| crystal | symmetry | system | observed | functional | remark | result |
|---|---|---|---|---|---|---|
| VFe5 | P4/mmm | - | - | r²SCAN | - | N(E_F) 0.50 per eV per atom |
| selenium | R-3m | P = 2 GPa | Se (P21/c) at ambient pressure: volume = 29.25 Å³/atom (150 K, diffraction) | rev-vdW-DF2 | - | volume 24.2 Å3/atom |
| rhombohedral Bi2Se3 | R-3m | -4.5% uniaxial strain along [0001], other dimensions held | unstrained Bi2Se3 (tetradymite, R-3m): band gap = 0.27 eV (298 K) | HSEsol | - | theoretical band gap E_g 0.45 eV |
| CaMn2ZrO6 | R3 | - | - | r²SCAN+U | - | opposite-spin valence band edge below the VBM 1.95 eV; opposite-spin conduction band edge above the CBM 1.63 eV |
| BaScBSe4 | P21/m | - | - | HSE | - | theoretical E_g^dir 2.04 eV; theoretical E_gap with SO coupling 1.83 eV |
| chalcopyrite cadmium germanium phosphide | I-42d | Pd substitutional on Ge (PdGe), x_Pd = 10% | undoped CdGeP2 (I-42d): band gap = 1.8 eV (0 K) | vdW-DF2 | - | theoretical widest gap in the density of states around E_F 0.358 eV; theoretical E_LUMO − E_HOMO 0.000 eV |
| Y4HfC9 | I4/mmm | - | - | r²SCAN | - | total magnetic moment per atom 0.00 Bohr magnetons per atom |
| NbRu3Al2 | Cmmm | - | - | HSE | - | heat of formation -0.87 eV per atom |
| Er2Co(SO4)2(TeO3)2 | P-1 | - | - | r²SCAN+U | 4f levels left out | theoretical E_g^dir 3.72 eV; theoretical E_gap with SO coupling 3.67 eV |
| NaAgNpCl6 | P-31c | - | - | r²SCAN+rVV10 | - | volume 26.0 Å3/atom |
| fcc argon | Fm-3m | P = 6 GPa | Ar (fcc, Fm-3m) at ambient pressure: band gap = 14.15 eV | HSE06+D3 | - | theoretical band gap E_g 11.08 eV |
| ZrTi2Ni2Pd2As4 | Pm | - | - | r²SCAN | - | plasma energy 0.92 eV; rms Fermi velocity ⟨v_F²⟩^(1/2) 1.98 ×10⁵ m/s; λ × ρ_0 125 ×10⁻¹⁶ Ω m²; smallest intraband plasma frequency 0.68 eV; max. plasma freq. 1.11 eV; figure of merit ρλ along the optimal transport axis 90.6 ×10⁻¹⁶ Ω m² |
| NiGeO3 | R-3 | - | - | r²SCAN+SOC | - | total magnetic moment per atom 0.40 Bohr magnetons per atom |
| sulfuryl chloride | Fdd2 | - | - | r²SCAN+rVV10 | - | hole effective mass along the a axis 7.3 m0; hole effective mass along [001] 9.2 m0; m_h* (∥ b) 15 m0 |
| HfZr5Rh4Cu2 | I4mm | +1.5% biaxial strain in the (110) plane | - | r²SCAN+SOC | - | mean density of states in a window of roughly ±0.4 eV centred on E_F 0.812 states/eV per atom; E(ε) − E(0) 2.986 meV atom⁻¹; half-trace of the in-plane stress tensor (compression negative) 1.747 GPa |
| Ca6Ge2NF | Fm-3m | - | - | r²SCAN | - | bulk modulus divided by modulus of rigidity 1.16; longitudinal speed of sound 6.02 km/s; transverse sound velocity 3.82 km/s; average speed of sound 4.20 km/s; Debye characteristic temperature 448 K; minimum lattice thermal conductivity 0.98 W/(m·K) |
| C12H13N3O3 | P-1 | - | - | r²SCAN+rVV10 | - | number of 2p electrons per nitrogen atom in filled states 3.2; centre of gravity of the occupied N 2p states with respect to the top of the valence band -6.12 eV |
| Dy(OH)2Cl | P21/m | at 300 kelvin | - | r²SCAN+rVV10 | - | grain-interior phonon thermal conductivity parallel to a at 100 nm grain size 3.2 W/(m·K); b-axis lattice thermal conductivity of a single 100 nm grain 5.5 W/(m·K) |
| Mg14CoAlO16 | P4/mmm | - | - | r²SCAN+U shifted to the HSE06 gap | - | n(E ⊥ c) at 589 nm 1.77; refractive index along the c axis at 589 nm 1.78 |
| MgSn2O3 | Pnma | interstitial H (H_i) | - | DD-RSH-CAM | - | trap level E_t − E_v (+/−) 1.47 eV; trap depth E_c − E_t (+/−) 0.42 eV |
| amorphous 50Al2O3–50Y2O3 (mol%) | - | - | - | r²SCAN+rVV10 | a learned potential made the glass | Cahill-Watson-Pohl minimum thermal conductivity at room temperature 1.1 W/(m·K); high-temperature amorphous limit of thermal conductivity (Cahill–Pohl) 1.3 W/(m·K); v_L 6.15 km/s; v_T 3.27 km/s |
| TlPd2F5 | Imma | - | - | r²SCAN | - | maximum spin moment within an atomic sphere 1.35 μB; mean spin-splitting energy over the uppermost 1 eV of the occupied bands 0.047 eV; average spin splitting in the lowest 1 eV of unoccupied states 0.085 eV; stabilization energy of the best altermagnetic state over the best competing magnetic state 1.3 meV per magnetic atom |
| Mg6Rh5Pt | Immm | - | - | r²SCAN | - | elastic shear modulus 67.4 GPa; Young's modulus of elasticity 172 GPa; Poisson ratio 0.28; theoretical density 7.99 g/cm^3; bulk modulus B 130 GPa; universal anisotropic index 0.27 |
| BaZrN2 | I-42d | - | - | r²SCAN | - | ε(0) 16.8 |